Calculated properties

(100)-oriented monoclinic Pt5Sn surface (space group C2/m, no. 12), 4.2 Å thick | PBEsol | computed bandgap energy: 0.0 eV
orthorhombic PtTe (space group Cmcm, no. 63) | HSE06 | computed bandgap energy: 0.0 eV; vs observed: PtTe (R-3m): band gap = 0 eV (a metal, no gap)
Al2(CN2)3 (space group R-3c) | HSE06 | computed bandgap energy: 4.2 eV
monoclinic TlFeCl4 (space group P21/m, no. 11) | HSE06 | computed bandgap energy: 3.1 eV
tetragonal V5RhIr4 (space group P4/mmm, no. 123) | r2SCAN | computed bandgap energy: 0.0 eV
rhombohedral KRaCl3 (space group R-3, no. 148) | HSE06 | computed bandgap energy: 6.2 eV
tantalum diselenide (TaSe2), 2D slab, parallel-stacked bilayer, Se on top of Ta | HSEsol | computed bandgap energy: 0.0 eV
monoclinic PNO (space group Cc, no. 9), (001) plane strained biaxially by +1.5% | r2SCAN | computed bandgap energy: 5.8 eV
tetragonal LaAuGa3 (space group I4mm, no. 107), lattice parameters set to LaNiGa3 values | mBEEF | computed bandgap energy: 0.0 eV
tetragonal Zr4NbC5 (space group I4/mmm, no. 139) | r2SCAN | computed bandgap energy: 0.0 eV
rhombohedral chromium(III) bromide | PBE+D3 (remark: D3 may have made this false) | computed bandgap energy: 1.4 eV; vs observed: optical gap = 1.48 eV (1.6 K, photoluminescence)
cubic Ca4TeO3 (space group Pm-3m, no. 221) | WC | computed bandgap energy: 2.2 eV
MgxZn1−xSe (x = 0.889) (space group F-43m, no. 216), random solid solution | HSE06 | computed bandgap energy: 3.5 eV
orthorhombic MgSc2Te4 (space group Ama2, no. 40) | sX-LDA | computed bandgap energy: 1.9 eV
CuMgP2O7 (space group C2) | r2SCAN | computed bandgap energy: 1.4 eV
cubic BZO | G0W0 with spin-orbit coupling | computed bandgap energy: 5.1 eV; vs observed: band gap = 5.02 eV (powder, diffuse reflectance)
Y3ZnGa2, (110) thin film, roughly 10 angstroms thick | HSE06 | computed bandgap energy: 0.0 eV
B4P3N (space group Imm2) | DD-RSH-CAM | computed bandgap energy: 0.9 eV
triclinic LiSc2I6 (space group P-1, no. 2) | r2SCAN+rVV10 | computed bandgap energy: 0.4 eV
monoclinic C20H22O6 (space group C2, no. 5) | r2SCAN+rVV10 | computed bandgap energy: 4.3 eV
orthorhombic CaZnBr4 (space group Pnma, no. 62) | HSE06 | computed bandgap energy: 4.8 eV
orthorhombic BaSrCdF6 (space group Imm2, no. 44) | BLYP | computed bandgap energy: 4.4 eV
RbSn2(PO4)3 (space group R-3) | HSE06 | computed bandgap energy: 5.7 eV
Cd2As2O7 (space group C2/c) | HSE06 | computed bandgap energy: 3.7 eV